GGA-PBEsol run on AlB2-type B2Mg (P6/mmm) (remark: doubtful) finished: ρ_ph(300 K) in the ab plane = 6.007 μΩ·cm, ρ_ph(300 K) along c = 5.663 μΩ·cm, EPC constant λ = 0.599; vs experiment: resistivity = 16 μΩ cm (single crystal, 270 K, approximate), resistivity = 9.6 μΩ cm (polycrystal, 300 K), electron–phonon coupling constant = 0.9 (by McMillan's formula, from measured Tc and average phonon energy, mu* = 0.1 assumed)
PBE+D3(BJ) run on orthorhombic MoSeTe (Pmn2_1), 2D sheet, 3 ML finished: energy of cleavage = 0.63 J m-2
HSE run on CaThSbAs (R3m) finished: calculated minimum direct band gap = 1.06 eV, density = 6.49 g/cm³, formation energy ΔE_cp relative to the most competing phases = 13 meV per atom
r2SCAN+U run on monoclinic O5ScV3 (Cm) finished: density = 4.84 g/cm³
GW (G0W0@PBE) run on antifluorite Li2Te finished: calculated band-gap energy = 3.66 eV
r²SCAN run on orthorhombic Au3Tm (Pmmn) finished: density = 16.48 g/cm³, formation energy ΔE_cp relative to the most competing phases = -14 meV per atom, electronic density of states at the Fermi level N(E_F) = 0.31 per eV per atom
r2SCAN+rVV10 run on trigonal As2Mg2Mn (P-3m1) finished: m_h* along the heaviest direction = 1.46 mₑ, separation ΔE between the top valence band and the next lower band at the hole band edge = 0.37 eV, minimum energy separation to the next conduction band for states near the CBM = 0.57 eV, minimum energy spacing between the highest and second-highest valence bands near the band edge = 0.23 eV
r2SCAN+rVV10 run on K3Ba2Bi3 (I4cm) finished: total magnetic moment per atom = 0.00 μB/atom
r2SCAN+U run on monoclinic NaO6SiV2 (C2) finished: calculated minimum direct band gap = 1.01 eV
r2SCAN+U run on tetragonal Cl4FRb2V (P4/mmm) finished: E_f = -2.20 eV atom⁻¹
r2SCAN+rVV10 run on monoclinic MnNi2Sb2V (P2_1/m) (remark: the magnetic order is undecided) finished: largest local moment = 3.93 μ_B, saturation magnetic polarisation J_s = 0.00 T, Fermi-level spin polarization magnitude = 0.0 %, energy gain of the FM state over the most stable alternative spin configuration = -1 meV per magnetic atom
r2SCAN+rVV10 run on monoclinic CsMo3Te6 (P2_1/m) (remark: the magnetic order is undecided) finished: total magnetic moment per atom = 0.04 μB/atom
r²SCAN run on orthorhombic N5NbSiY2 (Ima2) finished: density = 5.43 g/cm³, formation energy ΔE_cp relative to the most competing phases = 56 meV per atom, cohesive energy (E_coh) = 6.32 eV atom⁻¹
PBEsol run on Si: the Si(001) surface with 4 Ge added, structure 80fc6f finished: energy referenced to the starting point = -0.31 eV
DFT-LDA run on AlB2-type B2V finished: V/N = 7.6 Å³/atom; vs experiment: volume = 7.93 Å³/atom (295 K, diffraction)
GGA-PBEsol run on hexagonal N2NbTi (P-6m2) finished: lowest Γ-point phonon frequency excluding acoustic modes (imaginary reported as negative) = 201.4 cm-1, ρ_ph(300 K) in the ab plane = 31.63 μΩ·cm, ρ_ph(300 K) along c = 14.29 μΩ·cm, EPC constant λ = 0.426, electronic MFP λ_e (T = 300 K) = 5.516 nm